When Cu2ZnO4 in I41/a is calculated with r2SCAN+U, the formation energy is -0.8 eV/atom.

When SrPt2Bi2 in P4/nmm, #129 is calculated with r2SCAN+rVV10, the unscreened plasma energy of free electrons is 3.95 eV, the least unscreened plasma energy over polarisations is 2.30 eV, the lowest plasmon is 11.86 eV, the plasmonic quality −ε1/ε2 at 633 nm is 0.18, the sunlight absorbed by an opaque piece is 43 % and the daylight through a 10 nm film is 35 %.

We ran r²SCAN on Ba2SrPd2 in P4/mbm, #127 and found that its reflectance (450 nm) is 43 %, its reflectance (550 nm) is 50 %, its reflectance (633 nm) is 45 % and its reflectance (650 nm) is 45 %.

When HfNiRhPt in Pmmm is calculated with r²SCAN, the elastic constant (C44) is 151 GPa, the elastic constant (C55) is 137 GPa and the elastic constant (C66) is 135 GPa.

When Mo2Fe3B2 in Cmmm, #65 is calculated with r²SCAN, the states at the Fermi level is 0.43 per eV per atom.

When Pd3Pt3Cu2 in Pmmm, #47 is calculated with r²SCAN, the mean Bader charge (Pd) is 0.00 e, the mean Bader charge (Pt) is -0.28 e and the mean Bader charge (Cu) is 0.42 e.

We ran r²SCAN on Ca2NiRhN2 in Pmmm and found that its bulk modulus is 117 GPa.

When the In_{Al} defect in ordered In0.5Al0.5Sb in R3m, #160 (in the growth that favours it most) is calculated with r2SCAN+rVV10 with HSE06 band edges, the formation energy with Fermi level in mid gap is -0.10 eV.

We ran r²SCAN on ZrSi2-type hafnium digermanide and found that its volume is 18 Å³/atom. Measurements on HfGe2 (Cmcm) find a volume of 18.03 Å³/atom (diffraction).

We ran r2SCAN+U on CuFeO3 in C2/m, #12 and found that its magnetic moment is 0.0 μB/atom.

When KZnPuCl6 in P-31c, #163 is calculated with r2SCAN+rVV10, the magnetisation is 0.23 T.

When Tl on Cd2SeTe(001) is calculated with r2SCAN with HSE06 band edges (remark: this method failed a lab check: a barrier's change between two contacts on one III–V crystal; this method failed a lab check: a barrier's change between two nitrides or other such compounds on Si or Ge), the hole barrier is 1.01 eV.

When tin selenide (SnSe) in I4/m, #87 (+1.6% biaxial strain in the (001) plane) is calculated with HSE, the theoretical band gap is 1.8 eV. In experiments on unstrained SnSe (Pnma), the band gap is 0.9 eV (indirect).

We ran r²SCAN on ScZrC in P21/c and found that its reflectance (450 nm) is 30 %, its reflectance (550 nm) is 35 %, its reflectance (633 nm) is 39 % and its reflectance (650 nm) is 41 %.

When Nb5In in P4/mmm, #123 is calculated with r²SCAN, the formation energy is 0.0 eV/atom.

When interstitial H in scheelite-type YVO4 in I41/a is calculated with r2SCAN with HSE06 band edges, the emission width at 300 K (hole capture at charge 0) is 0.67 eV.

When ordered Ta0.5Nb0.5P in Imm2, #44 is calculated with r²SCAN, the theoretical band gap is 0.0 eV.

We ran Meep, on r2SCAN on ScPtSn in P-62c, #190 and found that its wire-grid extinction ratio at 365 nm is 32.9 dB and its wire-grid transmittance at 365 nm is 65 %.

We ran AMSET, without screening, in r2SCAN with spin-orbit coupling on ZnIn2SnO6 in R3, #146 (temperature: 300, carriers: holes, doping: 19) and found that its mobility of holes at 300 K by AMSET is 3.3 cm²/(V s), its Seebeck coefficient with 10¹⁹ holes per cm³ at 300 K by AMSET is 524 μV/K and its peak power factor with holes at 300 K by AMSET is 6.1 μW/(cm K²).

When the Cu_{Zn} defect in zinc selenite (ZnSeO3) in Pnma, #62 is calculated with r2SCAN with HSE06 band edges, the zero phonon line (hole capture at charge -1) is 2.70 eV, the relaxation energy (hole capture at charge -1) is 0.72 eV, the mean phonon energy (hole capture at charge -1) is 55 meV, the lower bound on the Huang Rhys factor (hole capture at charge -1) is 13.2, the classical barrier to nonradiative capture (hole capture at charge -1) is 1.35 eV and the emission peak if radiative (hole capture at charge -1) is 1.98 eV.

When the (100) surface of GdV2Al20 in Fd-3m, #227 (outermost layer 2 Al, subsurface 4 Al (out of GdAl4) and 2 Al) is calculated with r²SCAN, the work function is 4.6 eV.

When the (110) surface of VRu2Ga in Fm-3m, #225 (8.4 Å film) is calculated with LDA (remark: doubtful: it includes the strain energy of another functional's geometry), the surface energy is 2.8 J/m2.

When Na3Ac3US8 in R-3m, #166 is calculated with r2SCAN+rVV10 shifted to the HSE06 gap, the theoretical onset above band gap is 0.05 eV, the onset of direct absorption at 10 per μm is 4.64 eV, the direct absorption at 589 nm is 0.00 per μm and the efficiency of an ideal solar cell 0.5 μm thick by direct absorption is 5.7 %.

We ran HSE on the Vac_{Ga}× defect (site 3 of 3) in ordered YGa0.75Al0.25 in Pmm2, #25 (32-atom cell) and found that its density of states within about 0.4 eV of the Fermi level is 0.649 states/eV per atom.